Calculated properties

r2SCAN+rVV10 run on amorphous Si₀.₆₁Al₀.₃₉O₁.₃₈₁N₀.₂₈₃ (remark: a learned potential made the glass) finished: vibrational entropy S_vib at 300 K = 1.58 k_B per atom, zero-point energy = 101 meV atom⁻¹
DFT-r2SCAN run on FePd₂Cu (I4/mmm, tetragonal) finished: energy above the ground-state hull = 0.0 meV atom⁻¹, cohesive energy Ec = 4.36 eV/atom, total DOS at the Fermi energy = 0.40 per eV per atom, band-structure Sommerfeld coefficient γ_band = 3.76 mJ/(mol K²), calculated density = 10.22 g cm⁻³
DFT-r2SCAN run on Sc₄Ru₃Al (R3̄m, rhombohedral) finished: energy above the ground-state hull = 3 meV atom⁻¹, cohesive energy Ec = 5.44 eV/atom, total DOS at the Fermi energy = 0.49 per eV per atom, band-structure Sommerfeld coefficient γ_band = 9.28 mJ/(mol K²), calculated density = 6.26 g cm⁻³
DFT-r2SCAN run on LaHf2Zn9 (R-3m) finished: energy above the ground-state hull = 10 meV atom⁻¹, cohesive energy Ec = 2.80 eV/atom, total DOS at the Fermi energy = 0.48 per eV per atom, band-structure Sommerfeld coefficient γ_band = 13.7 mJ/(mol K²), calculated density = 8.91 g cm⁻³, heat of formation with spin-orbit effects included = -0.308 eV/atom
DFT-r2SCAN run on MgPd₈In₂ (C2/m, monoclinic) finished: energy above the ground-state hull = 46 meV atom⁻¹, cohesive energy Ec = 4.05 eV/atom, total DOS at the Fermi energy = 0.35 per eV per atom, band-structure Sommerfeld coefficient γ_band = 9.0 mJ/(mol K²), calculated density = 10.49 g cm⁻³
DFT-r2SCAN run on Ba₂Si₃O₈ (dibarium trisilicate) (P2₁/c, monoclinic) finished: molar heat capacity at constant volume at 50 K = 52 J/(mol K), molar heat capacity at constant volume at 100 K = 105 J/(mol K), molar heat capacity at constant volume at 200 K = 177 J/(mol K), molar heat capacity at constant volume at 298 K = 220 J/(mol K), molar heat capacity at constant volume at 600 K = 283 J/(mol K), molar heat capacity at constant volume at 1000 K = 308 J/(mol K); vs experiment: heat capacity 53.68 cal/(mol K) (298 K)
DFT-r2SCAN run on titanite (calcium titanosilicate) (CaTiSiO5) (C2/c, monoclinic) finished: molar heat capacity at constant volume at 50 K = 15.2 J/(mol K), molar heat capacity at constant volume at 100 K = 50.4 J/(mol K), molar heat capacity at constant volume at 200 K = 106.4 J/(mol K), molar heat capacity at constant volume at 298 K = 139.2 J/(mol K), molar heat capacity at constant volume at 600 K = 178.4 J/(mol K), molar heat capacity at constant volume at 1000 K = 191.2 J/(mol K); vs experiment: CaTiSiO5 (P21/c): heat capacity 139 J/(mol K) (powder, 300 K, DSC)
DFT-r2SCAN run on Mg₂AgSn₂ (Cmmm, orthorhombic) finished: energy above the ground-state hull = 95 meV atom⁻¹, cohesive energy Ec = 2.64 eV/atom, total DOS at the Fermi energy = 0.41 per eV per atom, band-structure Sommerfeld coefficient γ_band = 4.85 mJ/(mol K²), calculated density = 5.86 g cm⁻³, heat of formation with spin-orbit effects included = -0.074 eV/atom
PBEsol+DMFT run on CoPdNi4 (P3m1) finished: Sommerfeld constant = 103.98 mJ/(mol K²)
DFT-PBEsol run on Na₂Cs (P6₃/mmc, hexagonal) (remark: doubtful) finished: average linear CTE at 300 K = 60.63 ×10⁻⁶ K⁻¹, mode-averaged Grüneisen parameter at T = 300 K = 1.112, constant-pressure heat capacity at 300 K = 80.13 J/(mol K), S_298.15 = 174.27 J/(mol K)
DFT-r2SCAN run on Fe₃Co₃Si₂ (R3m, rhombohedral) finished: energy above the ground-state hull = 0.0 meV atom⁻¹, cohesive energy Ec = 5.07 eV/atom, total DOS at the Fermi energy = 0.18 per eV per atom, band-structure Sommerfeld coefficient γ_band = 3.36 mJ/(mol K²), calculated density = 7.66 g cm⁻³
r2SCAN+rVV10 run on CaEuSb (I4/mmm, tetragonal) finished: energy above the ground-state hull = 0.0 meV atom⁻¹, cohesive energy Ec = 3.58 eV/atom, total DOS at the Fermi energy = 0.30 per eV per atom, band-structure Sommerfeld coefficient γ_band = 2.13 mJ/(mol K²), calculated density = 5.38 g cm⁻³, heat of formation with spin-orbit effects included = -1.111 eV/atom